r2SCAN+rVV10 gives Ni2IrSe6 (C2/m) a ħω_p of 3.04 eV, a root-mean-square Fermi velocity of 5.21 ×10⁵ m/s, a ρλ of 30.1 ×10⁻¹⁶ Ω m², a lowest free-carrier plasma energy of 2.43 eV, a plasma frequency along the direction where it is highest of 3.36 eV and a product of resistivity and electron mean free path along the most favourable axis of 25.3 ×10⁻¹⁶ Ω m². G0W0 with the Bethe-Salpeter equation (from r2SCAN) gives C6O3N6 (P2_1) (remark: estimated for the indirect exciton, with the direct one at 4.07 eV) a calculated optical gap E_opt from G_0W_0 plus the Bethe-Salpeter equation of 3.96 eV. HSE06 gives K3Fe2Se4 (Pnma) a calculated smallest valence-to-conduction band separation at the same k-point of 2.46 eV. r²SCAN predicts that Ti5CuGa3 (P6_3/mcm) has a Weiss temperature of 136 K. r²SCAN gives Y3Ni2Ru (P4/mmm) a Bader partial charge averaged over Y sites of 1.50 e, a Bader partial charge averaged over Ni sites of -1.40 e and a Bader partial charge averaged over Ru sites of -1.69 e. r²SCAN predicts that Ce3Ga (Pm-3m) has a magnetic moment of 0.99 μB/atom. r2SCAN+SOC gives p-type carriers in BaYCuSeS2 (Cmcm) an absolute Seebeck coefficient S(T = 900 K) at doping level N = 1e+18 cm⁻³ of 703 μV/K, an absolute Seebeck coefficient S(T = 900 K) at doping level N = 1e+19 cm⁻³ of 509 μV/K, an absolute Seebeck coefficient S(T = 900 K) at doping level N = 1e+20 cm⁻³ of 314 μV/K and an absolute Seebeck coefficient S(T = 900 K) at doping level N = 1e+21 cm⁻³ of 138 μV/K. HSE06+SOC gives Na2PdSe2 (Cmc2_1) an intrinsic Seebeck coefficient at 900 K with DOS scattering of -478 μV/K. r²SCAN predicts that the 119Sn Mössbauer effect in Mg4In3Sn2 (P-1) has a δ(Sn) relative to CaSnO3 or SnO2 of 2.42 mm/s, a Sn Mössbauer ΔE_Q of -0.78 mm/s, an electric field gradient V_zz at Sn of 9.08 ×10²¹ V/m² and an asymmetry parameter η of the Sn EFG tensor of 0.50. r2SCAN shifted to the HSE06 gap+SOC gives Fr2CaI2Cl2 (I4/mmm) an E_onset (direct absorption, α = 1/μm) of 4.95 eV, a calculated E_onset − E_g of 0.10 eV, an E_onset (direct absorption, α = 10/μm) of 5.44 eV, an absorption coefficient at 589 nm from direct transitions of 0.00 per μm and an ideal PCE at 0.5 μm absorber thickness (direct transitions only) of 0.0 %. HSE06 gives HfCuSn (P63mc) (+1% uniaxial strain along [1-100]) a calculated E_g of 0.00 eV. HSEsol predicts that Rb2AgVS4 (Fddd) has a unit-cell edge length a of 5.752 Å, a lattice parameter b of 13.367 Å and a cell parameter along the c axis of 23.030 Å. In experiments on it, a = 5.82, b = 13.359, c = 23.184 Å (diffraction, on the paper's own axes). r2SCAN+rVV10 shifted to the HSE06 gap predicts that C11H9N3O2S (P2_1) has a calculated E_onset − E_g of 0.18 eV and an ideal PCE at 0.5 μm absorber thickness (direct transitions only) of 10.8 %. r2SCAN, against HSE06's band edges predicts that Sn incorporated on the Bi sublattice (Sn_Bi) in Bi2(SeO3)2(SeO4) (C2/c) has a donor level below the CBM of 2.56 eV, an acceptor energy level E_A measured from the top of the valence band of 2.43 eV and a depth of the defect's deepest level from the nearer band edge of 2.43 eV. r2SCAN+U predicts that Rb4LiPu3O12 (I4/m) has a ΔE_f of -2.43 eV per atom. r2SCAN+rVV10 gives zinc-blende InP (F-43m) an orientation-averaged shear modulus G of 33.9 GPa, an isotropic Young's modulus of 87.7 GPa, a Poisson coefficient ν in the isotropic approximation of 0.293, an elastic stiffness c11 of 99.7 GPa, an elastic stiffness c12 of 56.2 GPa and an elastic stiffness c13 of 56.2 GPa. When it is measured, the shear modulus is 34 GPa, the Young's modulus is 89 GPa, the Poisson's ratio is 0.292 (isotropic average of measured elastic constants), the C11 is 102.2 GPa (single crystal, 298 K) and the C12 is 56 GPa.